Calculated properties

When C5H5N9 (P-1) is calculated with r2SCAN+rVV10, the energy above the convex hull is 358 meV per atom, the cohesive energy is 4.72 eV per atom and the density is 1.70 g/cm3.
When Nb2VW3Mo6 (Immm) is calculated with DFT (r2SCAN), the minimum W–Mo interatomic distance is 2.69 Å, the minimum V–W interatomic distance is 2.72 Å, the minimum Nb–Mo interatomic distance is 2.73 Å and the minimum V–Mo interatomic distance is 2.73 Å.
We ran r2SCAN + SOC on K2RaIrO4 (I-4m2) and found that its magnetocrystalline anisotropy constant is 13.9 MJ/m³ and its magnetocrystalline anisotropy energy is 13 meV per magnetic atom.
When C12H16CaCl2N4O4 (C2/c) is calculated with r2SCAN+rVV10, the 2p orbital population per C atom (occupied states) is 2.7, the occupied C 2p band centre relative to the VBM is -4.42 eV, the 2p orbital population per O atom (occupied states) is 4.9, the occupied O 2p band centre relative to the VBM is -3.05 eV, the 2p orbital population per N atom (occupied states) is 3.9 and the occupied N 2p band centre relative to the VBM is -3.93 eV.
When NiIrGaAl (P4mm) is calculated with DFT (r2SCAN), the Ga quadrupolar coupling magnitude is 8.15 MHz, the maximum gallium nuclear quadrupole resonance (NQR) frequency is 4.07 MHz, the V_zz at the Al nucleus is 0.05 ×10²¹ V/m², the (V_xx − V_yy)/V_zz at the Al site is 0.00, the Al quadrupolar coupling magnitude is 0.176 MHz and the maximum aluminum nuclear quadrupole resonance (NQR) frequency is 0.053 MHz.
When a film of Lu3Si5 on Si(100), with In segregated at the interface is calculated with r2SCAN with HSE06 band edges (remark: this method failed its lab check), the φ_Bn is 0.08 eV and the φ_Bp is 1.04 eV.
In the lab, BiNbO4 (Pnna) shows a volume of 13.83 Å³/atom (diffraction). When α-bismuth niobate is calculated with PBE0, the atomic volume is 14.0 Å³/atom.
We ran DFT (r2SCAN) on YRh6Si4 (P-6m2) and found that its computed band gap is 0.00 eV.
We ran PET-OMat-S (machine-learned potential) on Ta5WCo4 (P4/mmm) and found that its atomic volume is 15.1 Å³/atom.
We ran DFT (LDA) on Pd2AuCu (P4/mmm) and found that its atomic volume is 14.0 Å³/atom.
When cobalt substituting for copper (Co(Cu)) in Cu2Al2TeSe3 (C2) is calculated with r2SCAN with HSE06 band edges (remark: further charges may be stable), the (1+/0) defect level above the top of the valence band is 0.91 eV and the (1+/0) defect level below the bottom of the conduction band is 1.18 eV.
When Gd4Zr3O12 (P-1) (at 300 K) is calculated with DFT (r2SCAN), the phonon frequency below which 50% of the heat is carried is 55 1/cm and the phonon frequency below which 90% of the heat is carried is 146 1/cm.
We ran DFT (r2SCAN) on Sc5In2Bi (I4/mcm) and found that its interband contribution to ε_2 at 0.5 eV is 46, its interband contribution to ε_2 at 0.75 eV is 26, its interband contribution to ε_2 at 1 eV is 30, its interband contribution to ε_2 at 1.25 eV is 31, its interband contribution to ε_2 at 1.5 eV is 24 and its interband contribution to ε_2 at 2 eV is 15.
When Mg3CoO4 (Cmmm) (at 600 K) is calculated with r2SCAN+U, the phonon frequency below which 50% of the heat is carried is 109 1/cm and the phonon frequency below which 90% of the heat is carried is 364 1/cm.
When Nb6WIn (Pm-3) is calculated with DFT (r2SCAN), the average net Bader charge per Nb atom is 0.36 e, the average net Bader charge per W atom is -1.23 e and the average net Bader charge per In atom is -0.92 e.
When cubic CoSi2(110)/C15 PrMg2(110) is calculated with r2SCAN+rVV10, the work of separation (WoS) is 2.73 J/m², the closest atomic contact across the interface is 2.49 Å and the contact potential difference Φ(CoSi2) − Φ(PrMg2) is 1.38 eV.